Simulation summary

| Crystal | Space group | experiment | Functional | Result |
|---|---|---|---|---|
| KCoC4O4 | I-4 | - | DD-PBE0 | computed band gap 6.59 eV |
| B2 LaMg | Pm-3m | - | DFT-r2SCAN | energy above hull 0.0 meV/atom; cohesive energy 2.95 eV/atom; density 4.30 g/cm³ |
| ordoñezite (ZnSb2O6) | - | volume = 11.19 Å³/atom (diffraction) | B3LYP | volume 11.6 Å³ per atom |
| K4Y3US8 | R-3m | - | r2SCAN+rVV10 | electrons per atom (filled shells, S 3p) 4.9; band centre from the valence band top (filled shells, S 3p) -3.85 eV |